Computed values

[r²SCAN+U] monoclinic NiRhCm2O6 [#14]: net magnetic moment = 15 μB per formula unit, net magnetization = 1.48 T, spin polarisation at the Fermi level = 100 %
[r²SCAN+rVV10 with HSE06 band edges] La3ZnGaSe7 [P63], N on Se's site, site 2b at 1/3 2/3 0.21, in the growth that favours it most: formation energy with the Fermi level at midgap = 1.86 eV
[r²SCAN+U] monoclinic MoGa2ScO6 [#15]: linear pressure coefficient of Eg = 13.2 meV/GPa, computed derivative of the band gap with respect to ln V = -2.23 eV, computed rate of change of the minimum vertical gap with the natural logarithm of volume = -1.44 eV, logarithmic volume derivative of the magnetic moment = 0.10, incompressibility K = 169 GPa
[r2SCAN meta-GGA] stetindite (cerium(IV) silicate): u_rms,∥c(Ce, 298 K) = 0.058 Å, rms displacement of Ce perpendicular to c at 298 K = 0.065 Å, u_rms,∥c(Si, 298 K) = 0.054 Å, rms displacement of Si perpendicular to c at 298 K = 0.067 Å, u_rms,∥c(O, 298 K) = 0.074 Å, rms displacement of O perpendicular to c at 298 K = 0.092 Å
[r2SCAN meta-GGA] trigonal MnTlTeO6 [#149]: unscreened Drude plasma energy = 1.75 eV, smallest principal value of unscreened ħω_p = 1.54 eV, lowest volume plasmon energy Ep = 0.77 eV, interband absorption edge = 1.10 eV, width Δ(ħω) of the transparency band above the plasmon = 0.34 eV, solar absorptance αs (opaque) = 78 %
[r²SCAN with HSE06 band edges] trigonal Ir2CaP2 [#154], calcium vacancy (V_{Ca}), at the allowed chemical potentials that minimize its formation energy (remark: further charges may be stable): charge-state -2 formation energy (EF at the VB maximum) = 1.72 eV
[r2SCAN meta-GGA] monoclinic V2ZnSrO7 [#14]: vibrational Helmholtz energy A_vib at 50 K = 70 meV/atom, vibrational Helmholtz energy A_vib at 100 K = 68 meV/atom, vibrational Helmholtz energy A_vib at 200 K = 57 meV/atom, vibrational Helmholtz energy A_vib at 298 K = 39 meV/atom, vibrational Helmholtz energy A_vib at 600 K = -52 meV/atom, vibrational Helmholtz energy A_vib at 1000 K = -227 meV/atom
[r2SCAN meta-GGA] monoclinic Sr2SiS4 [#4]: atomic volume = 25 Å3/atom
[HSE06 hybrid DFT] orthorhombic strontium plumbate (SrPbO3) [#74]: computed Eg^dir = 1.065 eV; vs experimental value: SrPbO3 (Pnma): band gap = 1.76 eV (optical)
[r2SCAN meta-GGA] rhombohedral InPd3Sc4 [#166], neutral indium vacancy (V_{In}), In-rich chemical potentials: ΔEf = 1.7 eV
[HSE06 hybrid DFT] orthorhombic LuK3B24 [#38]: computed band gap = 0.0 eV
[r²SCAN with spin–orbit coupling] tetragonal SnMnTl2Te4 [#121]: orbital moment per Te atom (M ∥ c) = -0.001 μ_B, mL(Te) with spins along the a direction = -0.002 μ_B
[r2SCAN meta-GGA] La2RuIr3Si4 [P-4m2]: unscreened Drude plasma energy = 3.87 eV, smallest principal value of unscreened ħω_p = 1.74 eV, lowest volume plasmon energy Ep = 16.38 eV, solar absorptance αs (opaque) = 46 %, light transmittance τv of a 10 nm layer = 28 %, width of the energy range where the principal components of Re ε differ in sign = 0.15 eV
[r²SCAN+rVV10] orthorhombic AgCeBaSe2S [#63]: computed minimum direct band gap = 0.75 eV
[HSE06 with spin–orbit coupling] rhombohedral PtPbF6 [#166], p-type transport: Seebeck coefficient at 900 K and a carrier concentration of 1e+18 cm⁻³ = 797 uV/K, Seebeck coefficient at 900 K and a carrier concentration of 1e+19 cm⁻³ = 599 uV/K, Seebeck coefficient at 900 K and a carrier concentration of 1e+20 cm⁻³ = 400 uV/K, Seebeck coefficient at 900 K and a carrier concentration of 1e+21 cm⁻³ = 198 uV/K
[r2SCAN meta-GGA] tetragonal Sn4PdRh3La2 [#115]: imaginary part of the dielectric constant due to interband transitions at 0.5 eV = 88, imaginary part of the dielectric constant due to interband transitions at 0.75 eV = 48, imaginary part of the dielectric constant due to interband transitions at 1 eV = 29, imaginary part of the dielectric constant due to interband transitions at 1.25 eV = 18, imaginary part of the dielectric constant due to interband transitions at 1.5 eV = 11, imaginary part of the dielectric constant due to interband transitions at 2 eV = 12
[HSE06 with spin–orbit coupling] orthorhombic lead zirconate (PbZrO3) [#74], p-type transport: Seebeck coefficient at 300 K and a carrier concentration of 1e+18 cm⁻³ = 515 uV/K, Seebeck coefficient at 300 K and a carrier concentration of 1e+19 cm⁻³ = 319 uV/K, Seebeck coefficient at 300 K and a carrier concentration of 1e+20 cm⁻³ = 144 uV/K, Seebeck coefficient at 300 K and a carrier concentration of 1e+21 cm⁻³ = 53 uV/K
[r2SCAN meta-GGA] cubic lithium sulfide: bulk/shear modulus ratio = 1.20, vl = 7.35 km s⁻¹, shear sound velocity = 4.61 km s⁻¹, average acoustic velocity = 5.08 km s⁻¹, Debye temperature (ΘD) = 609 K, amorphous limit of the lattice thermal conductivity = 1.5 W m-1 K-1
[PET-OMat-S (machine-learned potential)] AgRhCo4Al6 [I4/mmm]: isotropic shear modulus μ (Hill approximation) = 73.23 GPa, isotropic Young's modulus in the Voigt–Reuss–Hill (VRH) scheme = 190.6 GPa, highest Gamma-point phonon wavenumber of the calculated cell = 363.8 cm⁻¹, enthalpy of mixing ΔH_mix from the P4/mmm end members RhCo2Al3 and AgCo2Al3 = 24.30 meV/atom, Poisson's ratio (Hill) = 0.301, longitudinal sound speed in the polycrystalline material = 6.234 km s⁻¹
[HSE06 hybrid DFT] KCe2CuS4 [Cmcm]: computed band gap = 2.0 eV
[r²SCAN with spin–orbit coupling] tetragonal ZnNi12Fe3 [#123]: magnetocrystalline anisotropy coefficient = -0.26 MJ/m³, magnetic polarization J (spin only) = 1.14 T
[DFT (PBEsol)] tetragonal Pt5ScP [#123], neutral scandium vacancy (V_{Sc}), periodic cell with 28 atoms: electronic density of states near the Fermi level (within about 0.4 eV) = 0.385 states/eV per atom
[r2SCAN meta-GGA] K3NiO2 [P41212]: per-atom electron population of the occupied K(3p) states = 5.9, centre of gravity of the occupied K 3p states with respect to the top of the valence band = -14.99 eV, per-atom electron population of the occupied Ni(3d) states = 8.5, centre of gravity of the occupied Ni 3d states with respect to the top of the valence band = -1.90 eV, per-atom electron population of the occupied O(2p) states = 5.2, centre of gravity of the occupied O 2p states with respect to the top of the valence band = -3.47 eV
[r2SCAN meta-GGA] orthorhombic NiCr5V6 [#71]: dNN(V–Cr) = 2.52 Å, dNN(V–Ni) = 2.54 Å
[r2SCAN meta-GGA] rhombohedral Zn15Rh2Y2 [#166]: computed band gap = 0.0 eV
[rev-vdW-DF2] trigonal PtSrBa (11-20) [#156], 8.8 Å slab: work function Φ = 2.7 eV
[r²SCAN+rVV10] orthorhombic Au3PtK3 [#63]: atomic volume = 27 Å3/atom
[r²SCAN+rVV10 shifted to the HSE06 gap] trigonal InZnSbF6 [#143]: ordinary refractive index at 589 nm = 1.87, refractive index nc at 589 nm = 1.79
[r²SCAN+rVV10] Tl3VSe4 [I-43m], (100) surface, ending in 2 Se over Tl3V, from the bulk band edges: surface electron affinity = 4.5 eV
[r²SCAN+rVV10 with HSE06 band edges] cubic ordered Ga0.875Al0.125Sb [#216], magnesium-on-aluminum substitution (Mg_{Al}), at the allowed chemical potentials that minimize its formation energy: charge-state 0 formation energy (EF at the VB maximum) = 0.81 eV, charge-state -1 formation energy (EF at the VB maximum) = 0.83 eV
[r2SCAN meta-GGA] monoclinic Zn2La2Ge [#12]: per-atom electron population of the occupied La(5d) states = 2.4, EF-referenced center of mass of the occupied La 5d partial DOS = -1.61 eV, per-atom electron population of the occupied La(4f) states = 0.1, EF-referenced center of mass of the occupied La 4f partial DOS = -1.31 eV, per-atom electron population of the occupied Zn(3d) states = 9.9, EF-referenced center of mass of the occupied Zn 3d partial DOS = -7.25 eV
[r2SCAN meta-GGA] orthorhombic Au5Cu6Ni [#65]: imaginary part of the dielectric constant due to interband transitions at 3 eV = 7.8, imaginary part of the dielectric constant due to interband transitions at 5 eV = 5.1